First-principles data

cubic Na$_{6}$AgCl$_{8}$ (space group #225) was studied in DFT-r2SCAN, where its density equals 2.53 g/cm³, its cohesive energy equals 3.08 eV/atom and its states at Fermi level equals 0.418 per eV per atom.
Experiment gives unstrained ZnTe (F-43m) a volume of 28.22 Å³/atom (diffraction). Within bond-order (force field), cubic zinc telluride (ZnTe) (space group #216) (+2% uniaxial strain along [111]) is found to have a volume of 27.6 Å³ per atom.
Within the Bethe-Salpeter equation (on r2SCAN's bands, from G0W0's gap), orthorhombic lithium borohydride (gap: G0W0) is found to have a calculated photon energy of the first bright exciton (counted from G0W0's gap) of 8.82 eV.
Within DFT-r2SCAN, tetragonal K$_{2}$Pd$_{2}$In (space group #129) is found to have a net magnetic moment of 0.00 μB per atom.